{"compound": "Cs2PuBr4Cl2", "space_group": "C2/m", "method": "r2SCAN+rVV10", "absolute local spin moment on Pu including SOC [μ_B]": 3.71}
{"compound": "MoO3", "space_group": "Pc", "measured": "MoO3 (orthorhombic alpha-MoO3, Pnma): band gap 3.2 eV", "method": "HSE06", "computed energy gap [eV]": 3.33}
{"compound": "Sc3HfRu4", "space_group": "R-3m, #166", "method": "r2SCAN", "unscreened free-electron (Drude) plasma energy [eV]": 6.50, "energy of the lowest-lying plasmon [eV]": 11.46, "solar absorptivity of the opaque material [%]": 42, "daylight transmittance of a 10 nm film [%]": 29, "hyperbolic bandwidth [eV]": 0.00, "average interband contribution to Im(ε) in the 800–2500 nm range": 9.8}
{"compound": "BaNi(CO3)2", "space_group": "R-3, #148", "method": "r2SCAN+U", "average net Bader charge per Ba atom [e]": 1.70, "average net Bader charge per Ni atom [e]": 1.46, "average net Bader charge per C atom [e]": 2.36, "average net Bader charge per O atom [e]": -1.31}
{"compound": "ScFeB4", "space_group": "Pbam", "method": "r2SCAN", "shear modulus μ [GPa]": 208, "modulus of elasticity [GPa]": 484}
{"compound": "CaY3Si8", "space_group": "P-4m2, #115", "method": "HSE06", "mean density of states in a window of roughly ±0.4 eV centred on EF [states/eV per atom]": 0.307}
{"compound": "Al2C", "space_group": "P-3m1, #164", "method": "r2SCAN", "imaginary part of the interband dielectric function at 3 eV": 12, "imaginary part of the interband dielectric function at 5 eV": 8.2}
{"compound": "Ag2InGaTe4", "space_group": "I-42m, #121", "system": "at T = 300 K", "method": "r2SCAN+rVV10", "upper cut-off frequency enclosing 50% of the integrated spectral thermal conductivity κ(ω) for 100 nm grains [cm^-1]": 36, "upper cut-off frequency enclosing 90% of the integrated spectral thermal conductivity κ(ω) for 100 nm grains [cm^-1]": 80}
{"compound": "Zn0.625Cd0.375S0.1875Te0.8125/ZnTe on GaSb(001)", "method": "HSE06 + SOC", "CBO (ZnTe − Zn0.625Cd0.375S0.1875Te0.8125) [eV]": 0.526, "VBO (Zn0.625Cd0.375S0.1875Te0.8125 − ZnTe) [eV]": -0.124, "computed bandgap of Zn0.625Cd0.375S0.1875Te0.8125 [eV]": 1.557, "computed bandgap of ZnTe [eV]": 1.959}
{"compound": "Al2O3 glass", "system": "Ga substitutional on Al (GaAl)", "method": "HSE06", "remark": "this method failed its lab check; a learned potential made the glass", "site-to-site standard deviation of the ε(+1/0) transition level relative to the valence band maximum [eV]": 0.17, "site-to-site standard deviation of the ε(-1/-2) transition level relative to the valence band maximum [eV]": 0.46, "site-to-site standard deviation of the ε(0/-2) transition level relative to the valence band maximum [eV]": 0.40}
{"compound": "LaMnIn4", "space_group": "Pmma, #51", "method": "r2SCAN", "shortest Mn–In distance [Å]": 2.67, "shortest La–Mn distance [Å]": 3.19}
{"compound": "Zr9Te8", "space_group": "Imm2", "method": "r2SCAN", "bulk elastic modulus [GPa]": 98}